First-principles data

With r²SCAN+rVV10, we obtain for cubic Cl8Na6Tl in Fm-3m a calculated E_gap of 0.13 eV.
With DFT (r2SCAN), we obtain for Li3MnNb4O12 in P1 a bulk modulus K of 138 GPa.
Calculations on hexagonal RuV3Zr2 in P63/mmc with DFT (r2SCAN) (remark: metallic, and in good metals electrons carry most of the heat) yield a Pugh's ductility index (B/G) of 3.45, a compressional wave velocity of 5.54 km/s, a transverse elastic wave velocity vt of 2.53 km/s, a Debye velocity of 2.86 km/s, a Debye temp. of 334 K and a minimum lattice thermal conductivity κ_min of 0.91 W m⁻¹ K⁻¹.
With HSE06+D3, we obtain for permingeatite (Cu3SbSe4) a volume per atom of 21.8 Å³ per atom. As measured, it has a volume of 22.59 Å³/atom (diffraction).
Calculations on a Nb monovacancy in monoclinic InNbO4 in C2/m with r²SCAN with HSE06 band edges yield a number of unpaired electrons (q = +1) of 0.00, a number of unpaired electrons (q = 0) of 1, a number of unpaired electrons (q = -1) of 2, a number of unpaired electrons (q = -2) of 1 and a number of unpaired electrons (q = -3) of 0.00.
Calculations on FrAu in Fm-3m with DFT (r2SCAN) yield an ion-clamped dielectric constant (r²SCAN) of 4.08.
With r²SCAN+rVV10, we obtain for tetragonal Au2BaSe2 (110) in I41/amd (a half-occupied layer of Au termination above BaSe2, from the bulk band edges) a VBM depth below vacuum of 5.61 eV.
Calculations on orthorhombic Cu4Ni3Ru in Cmm2 with HISS yield a DOS within ~0.2 eV of EF of 0.249 states/eV per atom, a spin polarization around the Fermi energy of -17.44 % and a maximum atom-resolved spin moment of 2.034 μ_B.
Calculations on orthorhombic CuScSe2 in Pnma with DFT (r2SCAN) yield an electron effective mass along the b axis of 0.44 mₑ, an electron mass parallel to the c-axis of 1.9 mₑ and an electron effective mass me* along the a direction of 2.5 mₑ.
With DFT (r2SCAN), we obtain for rhombohedral AgBi2O6Sb in R3 (remark: elastically unstable) a C11 of 147 GPa, a C12 of 152 GPa, a C13 of 37.6 GPa, a C33 of 70.3 GPa, a C44 of 21.2 GPa and a C14 of -3.1 GPa.
With DFT (r2SCAN), we obtain for monoclinic GdNi4Y3 in Pm a saturation magnetization of 0.54 T and a spin polarization ratio at the Fermi level of 12 %.
With r²SCAN+rVV10, we obtain for K2CdNpS4 in P2/m a Np spin moment magnitude (with SOC) of 2.78 μ_B.